DFT results

evGW0@r2SCAN run on Sc₂InGaN₄ [P3m1, No. 156] finished: theoretical E_g = 2.54 eV
r²SCAN run on Sr₆Pd₃Zn [P2₁/m, No. 11] finished: average net Bader charge per Sr atom = 1.14 e, average net Bader charge per Pd atom = -1.86 e, average net Bader charge per Zn atom = -1.28 e
r²SCAN run on BaNb2O6 [R3m] finished: formation energy per atom = -3.04 eV/atom
r²SCAN run on Sr₉Mo₇O₂₄ [R3̄, No. 148] finished: largest atomic magnetic moment = 1.18 Bohr magnetons, magnetisation μ_0M = 0.09 T, absolute value of the spin polarization at E_F = 90 %, E(lowest non-FM order) − E(FM) = -18 meV per magnetic atom
r²SCAN run on PbV2O6 [Pnma] finished: bulk elastic modulus = 82 GPa; vs experiment: bulk modulus 86.1 GPa (synchrotron powder X-ray diffraction under pressure in neon)
r²SCAN run on BiZnInS₄ [Imma, No. 74] finished: C44 = 34.5 GPa, C55 = 30.1 GPa, C66 = 18.0 GPa
r2SCAN+SOC run on SbS₂ [C2/m, No. 12], valence-band holes (remark: The undoped crystal's own electrons and holes change the coefficient by 10 μV/K or more up to 10¹⁹ per cm³ at 900 K, and the second set's often at heavier doping and lower temperature too. Those values hang on the gap, and on giving electrons and holes the same relaxation time. r2SCAN usually makes a gap too narrow. HSE06 gives these bands a gap of 1.34 eV) finished: S at carrier concentration 1e+18 cm⁻³ and T = 300 K = 582 uV/K, S at carrier concentration 1e+19 cm⁻³ and T = 300 K = 389 uV/K, S at carrier concentration 1e+20 cm⁻³ and T = 300 K = 225 uV/K, S at carrier concentration 1e+21 cm⁻³ and T = 300 K = 99 uV/K
r2SCAN+rVV10 run on BaCaZn [Cmcm, No. 63] finished: formation energy per atom = -0.13 eV/atom